Calculated properties

Compound & Space group & System & Method & Result & measured \\
\hline
CsYTe$_{2}$ & R-3m, No. 166 & - & PET-OMAD-S (machine-learned potential) & S at 298.15 K 193.80 J/(mol K) & - \\
GaAlBP$_{3}$ & P3m1, No. 156 & - & PET-OMAD-S (machine-learned potential) & S at 298.15 K 122.64 J/(mol K) & - \\
2H delafossite copper indium oxide (CuInO2) & - & - & PET-OMAD-S (machine-learned potential) & S at 298.15 K 100.60 J/(mol K) & - \\
ZrWC$_{2}$ & P-6m2, No. 187 & - & PET-OMAD-S (machine-learned potential) & S at 298.15 K 70.84 J/(mol K) & - \\
xenotime-type lanthanum orthophosphate (LaPO4) & - & - & DFT (PBEsol) & S at 298.15 K 107.82 J/(mol K) & LaPO4 (monazite, P21/c): standard entropy 108.7 J/(mol K) (298 K) \\
L10 NbIr & - & - & DFT (PBEsol) & S at 298.15 K 72.24 J/(mol K) & - \\
ruthenium monoaluminide (RuAl) & P6$_{3}$/mmc, No. 194 & - & PET-OMAD-S (machine-learned potential) & S at 298.15 K 56.66 J/(mol K) & - \\
GeSi$_{3}$ & P-4m2, No. 115 & - & DFT (PBEsol) & S at 298.15 K 90.52 J/(mol K) & - \\
beta-trilithium nitride (Li3N) & - & - & DFT (PBEsol) & S at 298.15 K 58.32 J/(mol K) & Li3N (P6/mmm): standard entropy 62.59 J/(mol K) (298 K) \\
AgAl$_{3}$ & P4/mmm, No. 123 & - & PET-OMAD-S (machine-learned potential) & S at 298.15 K 124.36 J/(mol K) & - \\
AlB2-type niobium diboride (NbB2) & - & - & PET-OMAD-S (machine-learned potential) & S at 298.15 K 40.71 J/(mol K) & standard entropy 38.1 J/(mol K) (298.15 K, low-temperature heat capacity) \\
WZ aluminium arsenide (AlAs) & - & - & DFT (PBEsol) & S at 298.15 K 55.88 J/(mol K) & AlAs (cubic, F-43m): standard entropy 60.2 J/(mol K) (298 K) \\
WC-type molybdenum monophosphide (MoP) & - & external pressure of 6 GPa & DFT (PBEsol) & S at 298.15 K 39.52 J/(mol K) & - \\
SiC & P3m1 & - & PET-OMAD-S (machine-learned potential) & S at 298.15 K 18.544 J/(mol K) & SiC (phase not stated): standard entropy 16.61 J/(mol K) (298.15 K) \\
LN (LiNbO3) & P6$_{3}$, No. 173 & - & DFT (PBEsol) & S at 298.15 K 81.80 J/(mol K) & LiNbO3 (hexagonal, R3c): standard entropy 85.4 J/(mol K) (298 K) \\
hexagonal diamond elemental silicon (Si) & - & - & PET-OMAD-S (machine-learned potential) & S at 298.15 K 20.65 J/(mol K) & Si (cubic, Fd-3m): standard entropy 4.5 cal/(mol K) \\
sodium hydrogen fluoride (NaHF2) & R-3m, No. 166 & - & DFT (PBEsol) & S at 298.15 K 87.52 J/(mol K) & standard entropy 90.92 J/(mol K) (298 K) \\
NaLi$_{5}$Sb$_{2}$ & P3m1, No. 156 & - & DFT (PBEsol) & S at 298.15 K 238.32 J/(mol K); static refractive index n(0) averaged over directions 2.886 & - \\
SrGaSiH & P3m1, No. 156 & - & DFT (PBEsol) & S at 298.15 K 101.00 J/(mol K) & - \\
akimotoite (MgSiO3) & R-3 & at 3 GPa & PET-OMAD-S (machine-learned potential) & S at 298.15 K 53.80 J/(mol K) & MgSiO3 (R-3) at ambient pressure: standard entropy 53.7 J/(mol K) (298.15 K, thermal relaxation calorimetry) \\
Li$_{3}$Ga$_{2}$ & R-3m, No. 166 & - & PET-OMAD-S (machine-learned potential) & S at 298.15 K 138.05 J/(mol K) & - \\
wurtzite boron monophosphide (BP) & - & external pressure of 4 GPa & PET-OMAD-S (machine-learned potential) & S at 298.15 K 21.16 J/(mol K) & BP (F-43m) at ambient pressure: standard entropy 27 J/(mol K) \\
RbO$_{3}$I & R3m, No. 160 & - & DFT (PBEsol) & S at 298.15 K 158.65 J/(mol K) & - \\
CaCd$_{2}$Sb$_{2}$ & P-3m1, No. 164 & - & PET-OMAD-S (machine-learned potential) & S at 298.15 K 226.60 J/(mol K) & - \\